Computed values

formula  space group  system  method  remark  result  measured
PbTi4(PO4)6  R-3  holes  r2SCAN+SOC  The holes are so heavy that they may hop rather than move in bands, which the calculation assumes  S (600 K, doping 1e+18 cm⁻³) 823 μV K⁻¹; S (600 K, doping 1e+19 cm⁻³) 625 μV K⁻¹; S (600 K, doping 1e+20 cm⁻³) 427 μV K⁻¹; S (600 K, doping 1e+21 cm⁻³) 228 μV K⁻¹  -
monoclinic In4AlP2Sb3  Cm, monoclinic  -  DFT-PBEsol  -  energy of mixing ΔE_mix (reference states: In5P2Sb3 and Al5P2Sb3, both in space group Imm2) 10.24 meV/atom  -
Ti4AlN3 MAX phase  -  -  HSE06+SOC  -  intrinsic Seebeck coefficient at room temperature with DOS scattering -21 μV K⁻¹; intrinsic Seebeck coefficient at 600 K with DOS scattering -27 μV K⁻¹; intrinsic Seebeck coefficient at 900 K with DOS scattering -26 μV K⁻¹  -
LaCuPb  P63mc  -  DFT-HSE06  -  calculated VBM–CBM gap 0.0 eV  -
monoclinic CoO2  C2/m, monoclinic  -  DFT-HSE06  -  calculated electronic band gap of a single layer 2.50 eV  -
monoclinic PdMnTe4  C2/m, monoclinic  -  r2SCAN+rVV10  -  compression modulus 48 GPa  -
GaN covered by amorphous Sc0.8Mg0.2O1.4  -  -  dielectric-dependent PBE0  a learned potential made the glass  calculated band-gap energy of the gate insulator 5.965 eV  -
hexagonal RuZrAs  P-62m, hexagonal  -  DFT-r2SCAN  -  avg. Im ε_inter for λ from 800 to 2500 nm 30  -
orthorhombic Sn2Ni3  -  -  DFT-r2SCAN  -  calculated density 9.25 g/cm^3; formation energy with respect to competing phases -15 meV/atom; E_coh 4.31 eV/atom; density of states at the Fermi level 0.58 per eV per atom  -
monoclinic NbLi3O4  P2/c, monoclinic  Ti substitutional on Nb  r2SCAN with HSE06 band edges  further charges may be stable  (0/-1) acceptor level above the valence band 1.37 eV; (0/-1) acceptor level below the conduction band 4.11 eV  -
orthorhombic Cu2GeS3  Cmc2_1, orthorhombic  -  DFT-HSE06  -  calculated E_g (direct) 1.50 eV; calculated E_g^SOC 1.47 eV  Cu2GeS3 (Cc): band gap = 1.59 eV (exciton photoluminescence)
trigonal GaCu3BaS4  P3_221, trigonal  -  DFT-r2SCAN  -  energy above the ground-state hull 8 meV/atom; E_coh 4.09 eV/atom; calculated density 4.88 g/cm^3  -
triclinic CoTlS4  P-1, triclinic  -  r2SCAN+rVV10  -  EFG tensor eigenvalue V_zz for Tl 10.5 ×10²¹ V/m²; (V_xx − V_yy)/V_zz at the Tl site 0.78; EFG tensor eigenvalue V_zz for Co -2.79 ×10²¹ V/m²; (V_xx − V_yy)/V_zz at the Co site 0.88; Co quadrupolar coupling constant C_Q (absolute value) 28.4 MHz; frequency of the uppermost Co NQR line 5.57 MHz  -
triclinic C22H20CdN6O10  P-1, triclinic  -  r2SCAN+rVV10  -  electron effective mass 14.00 m₀  -
hexagonal Mo2N  P6_3/mmc, hexagonal  -  DFT-r2SCAN  In frozen waves, with the same functional and other k-points, the mode nearest to the one at 31i cm⁻¹ lies at 11, so that frequency is doubtful  percent expansion of the a axis for 1% volume expansion 0.33; linear strain along c (%) per 1% increase in volume 0.34  -
orthorhombic Ga8Au2Pd3  Cmmm, orthorhombic  -  DFT-r2SCAN  -  volume-normalised absorption cross-section of a small spherical particle in water over 400–700 nm 13 μm²/μm³; volume-normalised absorption cross-section of a small spherical particle in water over 700–1350 nm 3.7 μm²/μm³  -
NiMnSe2  P-3m1  -  DFT-r2SCAN  -  ΔE_f -0.6 eV/atom  -
pyrite FeS2  Pa-3, cubic  cell and ions relaxed in r2SCAN+rVV10  DFT-r2SCAN  -  high-frequency relative permittivity 15.1  electronic permittivity = 19.8 (298 K)
monoclinic CoAc2PbO6  P2_1/c, monoclinic  -  r2SCAN+U  -  magnetization M 0.0 Bohr magnetons per atom  -
triclinic CuMn2V3P6O24  P1, triclinic  -  r2SCAN+U  -  B/G 2.82; longitudinal speed of sound 7.49 km/s; transverse sound velocity 3.68 km/s; average speed of sound 4.13 km/s; θ_Debye 536 K; minimum phonon thermal conductivity 1.6 W m-1 K-1  -
monoclinic PdCuCl4  C2/m, monoclinic  -  r2SCAN+U+rVV10  -  magnetization M 0.0 Bohr magnetons per atom  -
tetragonal Mo3Ta2  P4/mmm, tetragonal  -  DFT-r2SCAN  -  hyperbolic bandwidth 0.00 eV; avg. Im ε_inter for λ from 800 to 2500 nm 32  -
orthorhombic Al5Cr6Mn  Cmmm, orthorhombic  -  DFT-PBEsol  doubtful  calculated density 5.296 g/cm^3; average nearest-neighbor distance ⟨d_NN⟩ 2.549 Å; cell length a 4.202 Å; b 12.62 Å; c-axis lattice parameter 5.937 Å; average nearest-neighbor distance at the 14-coordinate Cr site 2.744 Å  -
Cs2Sn2PSb  P3m1  -  DFT-PBEsol  -  ΔE_f -0.3 eV/atom  -